Simulation summary

Ca₂Pb (dicalcium plumbide) in #62
functional: r²SCAN
E_form: -0.72 eV/atom
expt.: formation enthalpy -209.2 kJ/mol (orthorhombic, 298 K)

wurtzite ZnO in P63mc, +1% biaxial strain in the (0001) plane, other dimensions held
functional: GGA-PBEsol
nearest-neighbor distance averaged over all atoms: 1.983 angstrom
shortest center-to-vertex distance in the Zn coordination polyhedron: 1.983 angstrom
maximum first-shell Zn–neighbour separation r_max: 1.990 angstrom

TlSrHfTaO₆ in #146
functional: r²SCAN
E_form: -3.04 eV/atom

ordered Na₀.₇₅Li₀.₂₅Br in #221
functional: GGA-PBE
bulk elastic modulus: 21 GPa

AcBN₂ in #36
functional: r²SCAN
E_form: -1.45 eV/atom

BaSO₃ (barium sulfite) in #11
functional: r²SCAN+rVV10
net spin moment: 0.00 μB per atom

face-centered tetragonal indium, +3% uniaxial strain along [100]
functional: GGA-PBE
remark: doubtful
ΔE vs. the undeformed cell: 0.589 meV/atom

NaGa₂ in #129
functional: GGA-PBE
net spin moment: 0.00 μB per atom

Hf₃H₂S₂ in #166
functional: GGA-PBEsol
density: 10.92 g/cm^3
density of states at the Fermi level: 0.34 per eV per atom

NaTl2NbTe4 in I-42m
functional: r²SCAN with spin-orbit coupling
fraction of the CBM spin texture along a single axis (r2SCAN): 91 %
r2SCAN spin splitting at the conduction band minimum: 92 meV
VB-edge spin splitting Δv from r2SCAN: 17 meV
r2SCAN valence-band split-off energy: 0.444 eV

rock-salt SrS in Fm-3m, +3% shear strain between [001] and [110]
functional: PBE+D3
directionally averaged hole effective mass (harmonic mean): 0.577 mₑ
ΔE vs. the undeformed cell: 1.898 meV/atom
shear stress: 0.744 GPa

L12 NbRh₃
functional: GGA-PBEsol
E_form: -0.55 eV/atom

HgZnS2 in P3m1
functional: GGA-PBEsol
bulk elastic modulus: 66 GPa

Sc₂Ni₂GeTe in #166
functional: r²SCAN
remark: the magnetic order is undecided
net spin moment: 0.02 μB per atom

vacancy-ordered double perovskite cesium hexabromostannate in #225
functional: HSEsol
calculated band gap: 2.43 eV

epsilon-TiH2 in I4/mmm
functional: PET-MAD-S 1.6 (machine-learned potential)
remark: doubtful: it relaxed to a cell whose proportions differ from the given one's by over 8%
V/N: 7.2 A^3/atom
expt.: volume 7.25 Å³/atom (diffraction)